First-principles data

When tetragonal Li₄S₄Zr [I4̄2m] is calculated with r2SCAN, the lowest ω_opt(Γ) (< 0 if imaginary) is 119.1 1/cm. We ran r2SCAN on icosahedral boron arsenide (AsB₆) (remark: without LO-TO splitting) and found that its highest Γ-point phonon frequency is 1022 1/cm. We ran r2SCAN on orthorhombic As₂Fr₂Ga₂O₇ [Imm2] and found that its ΔH_f is -1.82 eV per atom. When half-Heusler CoSbTi is calculated with r2SCAN, the band gap E_g neglecting spin-orbit coupling (r2SCAN) is 1.20 eV. When triclinic FeH₄KO₁₄P₄ [P1̄] is calculated with r2SCAN+U+rVV10, the 1D u_rms(K) at 298 K is 0.142 Å, the 1D u_rms(Fe) at 298 K is 0.086 Å, the 1D u_rms(H) at 298 K is 0.155 Å, the 1D u_rms(P) at 298 K is 0.089 Å and the 1D u_rms(O) at 298 K is 0.116 Å. We ran r2SCAN on tetragonal Nb₇V [I4/mmm] and found that its Nb 4d contribution to N(E_F) in states per eV per Nb atom is 1.06 and its V 3d contribution to N(E_F) in states per eV per V atom is 1.14. When Sr2IrN [P4/mmm] is calculated with r2SCAN+rVV10, the imaginary part of the dielectric constant due to interband transitions at 3 eV is 3.8 and the imaginary part of the dielectric constant due to interband transitions at 5 eV is 2.6. When triclinic C₁₀H₁₁ClN₂OS [P1̄] is calculated with r2SCAN+rVV10, the E above hull is 215 meV atom⁻¹, the cohesive energy per atom is 4.77 eV per atom and the crystal density is 1.51 g/cc. When orthorhombic F₁₇H₈Li₈Mg₆Rb₅ [Cmmm] is calculated with r2SCAN+rVV10, the magnetization M is 0.00 Bohr magnetons per atom. When unstrained FeAl (Pm-3m) is measured, the band gap is 0 eV (metallic, no gap). When FeAl [Pm-3m] (+1.6% biaxial strain in the (111) plane) is calculated with PBEsol, the calculated band-gap energy is 0.00 eV. When LaPdSn3 [Cmmm] is calculated with r2SCAN, the lanthanum electric field gradient (V_zz) is -2.44 ×10²¹ V/m², the asymmetry parameter η of the La EFG tensor is 0.73, the modulus of the lanthanum nuclear quadrupole coupling e²Qq/h is 12.2 MHz, the maximum lanthanum nuclear quadrupole resonance (NQR) frequency is 2.46 MHz, the palladium electric field gradient (V_zz) is -3.43 ×10²¹ V/m² and the asymmetry parameter η of the Pd EFG tensor is 0.20. We ran r2SCAN on La2Pd2Pt6Sb [Amm2] and found that its unscreened plasma frequency is 3.36 eV, its Fermi velocity v_F (rms) is 4.41 ×10⁵ m/s, its bulk resistivity × electron mean free path is 20.3 ×10⁻¹⁶ Ω m², its smallest principal plasma frequency is 2.34 eV, its maximum plasma energy ħω_p is 4.08 eV and its resistivity–mean free path product along the best axis is 14.2 ×10⁻¹⁶ Ω m². When Na2PuCdSb2 [Pmc21] is calculated with r2SCAN+rVV10, the cadmium electric field gradient (V_zz) is 5.70 ×10²¹ V/m² and the asymmetry parameter η of the Cd EFG tensor is 0.84. When cubic Ni₈RuSe₈ [Fm3̄m] is calculated with r2SCAN, the magnetic polarization J is 0.022 T and the spin polarisation P(E_F) is 11 %. We ran r2SCAN on orthorhombic BiSe₂ [Ibam] and found that its lowest ω_opt(Γ) (< 0 if imaginary) is -26.72 1/cm. When cubic AsCsRb₂ [Fm3̄m] is calculated with PBEsol, the bulk modulus B is 14 GPa.